alpha-Al2O3 (R-3c): calculated and measured properties

### Thermal expansion at 300 K
| source | value | notes |
|---|---|---|
| DFT (r2SCAN) | 5.7 10⁻⁶/K | calculated |
| r2SCAN, quasi-harmonic to first order | 5.6 10⁻⁶/K | calculated |
| fully quasi-harmonic phonons in HSE06 (with r2SCAN's k-mesh correction) | 5.7 10⁻⁶/K | calculated |
| a learned potential, quasi-harmonic to first order, on a structure that the potential relaxed and DFT didn't | 5.3 10⁻⁶/K | calculated |
| first-order quasi-harmonic phonons in HSE06 (with r2SCAN's k-mesh correction) | 5.6 10⁻⁶/K | calculated |
| measured | 8 10⁻⁶/K | dense ceramic |
| measured | 9 10⁻⁶/K | hexagonal |
| measured | 6.7 10⁻⁶/K | sapphire |
| measured | 8.3 10⁻⁶/K | α, 298 to 1273 K |

### Young's modulus
| source | value | notes |
|---|---|---|
| PBE0 | 405 GPa | calculated |
| vdW-DF2 | 343 GPa | calculated |
| SevenNet-l3i5 (machine-learned potential) | 352.1 GPa | calculated |
| DFT (LDA) | 404 GPa | calculated |
| r2SCAN0 | 434 GPa | calculated |
| PBE+D3 | 378 GPa | calculated |
| DFT-PBEsol | 379 GPa | calculated |
| HSE06+D3 | 426 GPa | calculated |
| DFT (r2SCAN) | 407 GPa | calculated |
| revTPSS | 383 GPa | calculated |
| hybrid DFT (HSE06) | 406 GPa | calculated |
| DFT-PBE | 360.9 GPa | calculated |
| MACE-MPA-0 (machine-learned potential) | 357.5 GPa | calculated |
| PBEsol+D3(BJ) | 390.6 GPa | calculated |
| measured | 380 GPa | α |
| measured | 400 GPa | corundum, ceramic, sintered |
| measured | 379 GPa | ceramic, 99.5% alumina |

### C12
| source | value | notes |
|---|---|---|
| DFT (LDA) | 165 GPa | calculated |
| DFT (r2SCAN) | 163 GPa | calculated |
| DFT-PBEsol | 156 GPa | calculated |
| DFT-PBE | 149 GPa | calculated |
| AM05 | 154 GPa | calculated |
| hybrid DFT (HSE06) | 166 GPa | calculated |
| PET-MAD-S 1.6 (machine-learned potential) | 150.4 GPa | calculated |
| rVV10 | 148 GPa | calculated |
| B3LYP | 160 GPa | calculated |
| r2SCAN+rVV10 | 164.9 GPa | calculated |
| optB88-vdW | 152 GPa | calculated |
| MACE-MPA-0 (machine-learned potential) | 154.6 GPa | calculated |
| revTPSS | 156 GPa | calculated |
| PBE0 | 166 GPa | calculated |
| measured | 164 GPa | trigonal, single crystal, 298 K, adiabatic |
| measured | 160 GPa | sapphire, 293 K |

### Electronic dielectric constant
| source | value | notes |
|---|---|---|
| r2SCAN with independent particles and r2SCAN's gap, on the r2SCAN structure | 3.04 | calculated |
| HSE06+D3 | 3.03 | calculated |
| r2SCAN, on the r2SCAN+D4 structure | 3.05 | calculated |
| r2SCAN shifted to the HSE06 gap | 2.92 | calculated |
| BLYP | 3.2 | calculated |
| DFT (LDA) | 3.219 | calculated |
| HSEsol | 3.05 | calculated |
| hybrid DFT (HSE06) | 3.04 | calculated |
| PBE0 | 3.03 | calculated |
| r2SCAN, on the r2SCAN+rVV10 structure | 3.05 | calculated |
| DFT-PBEsol | 3.266 | calculated |
| DFT (r2SCAN) | 3.06 | calculated |
| revPBE+D3 | 3.24 | calculated |
| DFT-PBE | 3.261 | calculated |
| measured | 3.1 | single crystal, 300 K |
| measured | 3.071 | sapphire, single crystal, extrapolated from visible refractive index, refractive index dispersion |

### Transverse speed of sound
| source | value | notes |
|---|---|---|
| r2SCAN+D3 | 6.48 km/s | calculated |
| MACE-MPA-0 (machine-learned potential) | 6.091 km/s | calculated |
| vdW-DF2 | 6.07 km/s | calculated |
| DFT-PBE | 6.14 km/s | calculated |
| DFT-PBEsol | 6.22 km/s | calculated |
| MS2 | 6.39 km/s | calculated |
| revTPSS | 6.27 km/s | calculated |
| BEEF-vdW | 6.16 km/s | calculated |
| DFT (LDA) | 6.33 km/s | calculated |
| LAK | 6.55 km/s | calculated |
| AM05 | 6.25 km/s | calculated |
| optB88-vdW | 6.25 km/s | calculated |
| rVV10 | 6.12 km/s | calculated |
| DFT (r2SCAN) | 6.43 km/s | calculated |
| measured | 6.373 km/s | polycrystal, 298 K, ultrasonic interferometry |
| measured | 6.37 km/s | α-corundum structure, polycrystal, bulk density 3.972 g/cm3 |
| measured | 6.4 km/s | corundum |

### Heat capacity at 300 K
| source | value | notes |
|---|---|---|
| DFT (r2SCAN) | 80 J/(K mol Al2O3) | calculated |
| first-order quasi-harmonic phonons in HSE06 (with r2SCAN's k-mesh correction) | 80 J/(K mol Al2O3) | calculated |
| r2SCAN, quasi-harmonic to first order, at constant pressure, with the electrons' part, if any | 80 J/(K mol Al2O3) | calculated |
| a learned potential, quasi-harmonic to first order, at constant pressure, without any electrons' part, on a structure that the potential relaxed and DFT didn't | 78.5 J/(K mol Al2O3) | calculated |
| measured | 79 J/(mol K) | heat capacity, corundum, 300 K |
| measured | 79.5 J/(mol K) | heat capacity, sapphire, single crystal, 300 K |

### Highest zone-center phonon (calculated without LO-TO splitting)
| source | value | notes |
|---|---|---|
| DFT-PBE | 719.5 cm⁻¹ | calculated |
| PBE0 | 762 cm⁻¹ | calculated |
| PET-MAD-S 1.6 (machine-learned potential) | 745 cm⁻¹ | calculated |
| DFT-PBEsol | 734.2 cm⁻¹ | calculated |
| r2SCANh | 769 cm⁻¹ | calculated |
| DFT (LDA) | 754.1 cm⁻¹ | calculated |
| DFT (r2SCAN) | 758 cm⁻¹ | calculated |
| rigid-ion Morse (force field) | 925.8 cm⁻¹ | calculated |
| measured | 751 cm⁻¹ | corundum, ceramic, Raman backscattering |

### C66
| source | value | notes |
|---|---|---|
| HSE06+D3 | 174 GPa | calculated |
| DFT (r2SCAN) | 168 GPa | calculated |
| PBE+D3 | 155 GPa | calculated |
| r2SCAN+rVV10 | 170 GPa | calculated |
| vdW-DF2 | 147 GPa | calculated |
| DFT-PBE | 149 GPa | calculated |
| DFT (LDA) | 164 GPa | calculated |
| revPBE+D3 | 156 GPa | calculated |
| DFT-PBEsol | 155 GPa | calculated |
| r2SCAN+D4 | 171 GPa | calculated |
| revPBE | 145 GPa | calculated |
| BLYP | 147 GPa | calculated |
| PBE0 | 167 GPa | calculated |
| hybrid DFT (HSE06) | 167 GPa | calculated |
| measured | 167 GPa | trigonal, single crystal |
| measured | 170.5 GPa | corundum, single crystal |

### Shear modulus
| source | value | notes |
|---|---|---|
| PBE0 | 164 GPa | calculated |
| DFT-PBEsol | 153 GPa | calculated |
| rigid-ion Morse (force field) | 134.8 GPa | calculated |
| DFT (LDA) | 163 GPa | calculated |
| hybrid DFT (HSE06) | 164 GPa | calculated |
| SevenNet-l3i5 (machine-learned potential) | 141.6 GPa | calculated |
| PET-MAD-S 1.6 (machine-learned potential) | 157.2 GPa | calculated |
| DFT (r2SCAN) | 165 GPa | calculated |
| BEEF-vdW | 146 GPa | calculated |
| vdW-DF-cx | 154 GPa | calculated |
| DFT-PBE | 145.7 GPa | calculated |
| BLYP | 140 GPa | calculated |
| r2SCAN+rVV10 | 167 GPa | calculated |
| vdW-DF2 | 138 GPa | calculated |
| measured | 162 GPa | α (corundum), ceramic, 99.9% pure |
| measured | 165.3 GPa | - |
| measured | 159 GPa | ceramic, 99.9% alumina, ivory grade |
| measured | 150 GPa | cutting-tool ceramic |

### Band gap
| source | value | notes |
|---|---|---|
| DFT-PBE | 5.85 eV | calculated |
| DFT (LDA) | 6.37 eV | calculated |
| G0W0@r2SCAN, on the r2SCAN structure | 9.64 eV | calculated |
| DFT-PBEsol | 5.99 eV | calculated |
| GW (G0W0@PBE) | 8.84 eV | calculated |
| PBEsol-1/2, on the r2SCAN structure | 8.62 eV | calculated |
| GW (G0W0@HSE06) | 10.00 eV | calculated |
| PBE0 | 8.90 eV | calculated |
| PBE0@PBE | 8.47 eV | calculated |
| hybrid DFT (HSE06) | 8.13 eV | calculated |
| RPBE | 5.71 eV | calculated |
| rVV10 | 5.69 eV | calculated |
| r2SCAN's gap plus its shift to 300 K, by r2SCAN's harmonic phonons, and in part a learned potential's expansion of a structure that it relaxed and DFT didn't, on the r2SCAN structure | 6.20 eV | calculated |
| GW (G0W0@r2SCAN) | 9.64 eV | calculated |
| measured | 8.8 eV | α, direct |
| measured | 8.7 eV | α, single crystal |
| measured | 9.0 eV | sapphire, 300 K |